DFT-r2SCAN run on Bi2P4O13 (C2/c), self-trapped hole polaron finished: trapping energy = 0.93 eV, level above valence band = 2.38 eV, distortion energy = 1.45 eV, hopping barrier = 0.09 eV
DSH run on calcium selenite (P21/c), substitutional hydrogen on the oxygen site (H(O)) (site 2 of 3), 1 in 24 finished: computed gap between filled and empty levels = 3.413 eV, net spin moment of the cell = 1 μB, largest spin moment on one atom = 0.238 μB
r2SCAN+U+rVV10 run on GaVSe2O8 (P21/c) finished: bulk modulus = 45 GPa
r2SCAN + SOC run on BaSn2F6 (C2/c), electron transport finished: Seebeck coefficient at 300 K (doping 1e+18 per cm³) = -647 μV/K, Seebeck coefficient at 300 K (doping 1e+19 per cm³) = -449 μV/K, Seebeck coefficient at 300 K (doping 1e+20 per cm³) = -256 μV/K, Seebeck coefficient at 300 K (doping 1e+21 per cm³) = -85 μV/K
r2SCAN+rVV10 run on CsFeO2 (Fd-3m) (remark: not the ground state) finished: magnetic moment = 1.25 μB per atom
DFT-r2SCAN run on barium diazide (P21/m) finished: lattice constant a = 5.451 Å, lattice constant b = 4.389 Å, lattice constant c = 9.634 Å, cell angle β = 99.24 degrees; vs experiment: a = 5.448, b = 4.399, c = 9.613 Å (single crystal, single-crystal X-ray diffraction, on the paper's own axes)
PBEsol+U+SOC run on DyRh2Si2 (I4/mmm) finished: magnetic moment = 1.01 μB per atom
DFT-r2SCAN run on h-zirconium ruthenium phosphide (P-62m), (0001) surface, outermost layer Zr3P, subsurface Ru3P2 finished: work function = 4.09 eV
r2SCAN and r2SCAN+rVV10 run on boron fluoride oxide (Cm) (remark: signs depend on the cell's orientation) finished: Pockels coefficient (r42) = 1.38 pm/V, Pockels coefficient (r62) = 1.30 pm/V, Pockels coefficient (r31) = -0.51 pm/V, Pockels coefficient (r21) = 0.49 pm/V, Pockels coefficient (r23) = 0.49 pm/V, Pockels coefficient (r53) = -0.44 pm/V
DFT-r2SCAN run on ScAsO3 (Pnma) finished: bulk modulus = 137 GPa
DFT-HSE06 run on hafnon (hafnium(IV) silicate), substitutional nitrogen on the oxygen site (N(O)) finished: transition level above valence band (+2/+1) = 1.12 eV, transition level below conduction band (+2/+1) = 6.12 eV, transition level above valence band (+1/0) = 1.39 eV, transition level below conduction band (+1/0) = 5.85 eV, transition level above valence band (0/-1) = 2.60 eV, transition level below conduction band (0/-1) = 4.64 eV
DFT-HSE06 run on alpha-quartz germanium(IV) oxide (P3121), substitutional nitrogen on the oxygen site (N(O)) (remark: the host may rearrange around N_O(+2)) finished: transition level above valence band (+2/+1) = 1.15 eV, transition level below conduction band (+2/+1) = 4.32 eV
r2SCAN+rVV10 run on BaSrMgAsP (Cmc21) finished: mean Bader basin volume (Ba) = 28.9 Å³, mean Bader basin volume (Sr) = 21.6 Å³, mean Bader basin volume (Mg) = 7.4 Å³, mean Bader basin volume (As) = 42.0 Å³, mean Bader basin volume (P) = 46.5 Å³
DFT-r2SCAN run on Bi2TiO5 (Cmc21) finished: shear modulus = 38.9 GPa, Young's modulus = 87.9 GPa, Poisson ratio = 0.13, density = 7.31 g/cm³, hydrostatic bulk modulus = 38.7 GPa, universal anisotropy index = 0.59
r2SCAN+U run on HfV2O6 (C2/m) finished: mean phonon frequency (Hf) = 135 cm-1, mean phonon frequency (V) = 379 cm-1, mean phonon frequency (O) = 441 cm-1
DFT (LDA) run on ScY2AlN4 (P2/m) (remark: doubtful: the gap is so narrow that the bands may be crossed or inverted) finished: computed band gap = 0.14 eV
r2SCAN shifted to the HSE06 gap run on Na3OsN3 (Cmcm) finished: refractive index at long wavelengths = 2.03, electronic permittivity = 4.13, refractive index at 589 nm = 2.11, birefringence at long wavelengths = 0.341, birefringence at 589 nm = 0.368, Abbe number = 18
DFT-r2SCAN run on VGaAl (I4/mmm) finished: electrons per atom (filled shells, Al 3p) = 2.1, band centre from the Fermi level (filled shells, Al 3p) = -3.80 eV
DFT-PBEsol run on BeZnTeSe (Pmc21) finished: density = 5.269 g/cm³, mean distance to the nearest neighbour = 2.364 Å, lattice constant a = 3.932 Å, lattice constant b = 6.873 Å, lattice constant c = 6.554 Å, mean distance from Te to its 4 nearest neighbours = 2.507 Å
DFT-r2SCAN run on Hf3Ir2Zn (P4/mmm) finished: plasma frequency = 4.86 eV, rms Fermi velocity = 5.30 ×10⁵ m/s, resistivity times mean free path = 11.6 ×10⁻¹⁶ Ω m², lowest plasma frequency = 3.04 eV, highest plasma frequency = 5.55 eV, resistivity times mean free path along best axis = 9.09 ×10⁻¹⁶ Ω m²
r2SCAN+rVV10 run on Ibam SiSe2(010) covered by P63/mmc Sr(10-11) finished: shortest distance across = 2.90 Å, interface dipole = -1.55 eV
r2SCAN+rVV10 run on Ac2SI2 (R-3m) finished: highest NQR line (I) = 16.4 MHz
r2SCAN+U run on Zn3Fe3(AsO4)4 (P21/c) finished: energy above hull = 48 meV/atom, density = 4.68 g/cm³
DFT-r2SCAN run on Ti2Zn (Cmcm) finished: field gradient Vzz (Zn) = -0.91 ×10²¹ V/m², field gradient's asymmetry (Zn) = 0.51, quadrupole coupling size (Zn) = 2.68 MHz, highest NQR line (Zn) = 0.768 MHz